- SrMn(AsO$_4$)$_2$ [C2/m, #12]: r2SCAN+U maximum spin moment within an atomic sphere 2.57 μB
- o-Zr$_3$N$_4$: hybrid DFT (HSE06) calculated minimum direct band gap 2.02 eV, calculated electronic band gap E$_g$ with SOC included 2.01 eV, theoretical density 6.38 g/cm3, decomposition energy ΔE$_d$ (compound minus competing phases) -17 meV atom⁻¹; vs measured: band gap = 1.8 eV (optical absorption); Zr3N4 (cubic (c-Zr3N4), I-43d): band gap = 1.6 eV, density = 7.15 g/cm³
- Ti4Zn2CN [P-3m1]: DFT (r2SCAN) intraband plasma frequency 3.82 eV, RMS Fermi velocity 3.77 ×10⁵ m/s, ρλ 13.6 ×10⁻¹⁶ Ω m², lowest free-carrier plasma energy 1.91 eV, largest intraband plasma frequency 4.48 eV, electrical resistivity times electron mean free path (ρ·λ) for transport along the best axis 10.1 ×10⁻¹⁶ Ω m²
- CdSiF$_6$ [R-3, #148]: PET-MAD-S 1.6+D3(BJ) (machine-learned potential) stiffness matrix element C44 39.71 GPa, Poisson's ratio (Hill) 0.223, aggregate compressional wave velocity V$_P$ 3.826 km s⁻¹, transverse elastic wave velocity in the polycrystal 2.284 km s⁻¹, Debye temperature (elastic) 329.0 K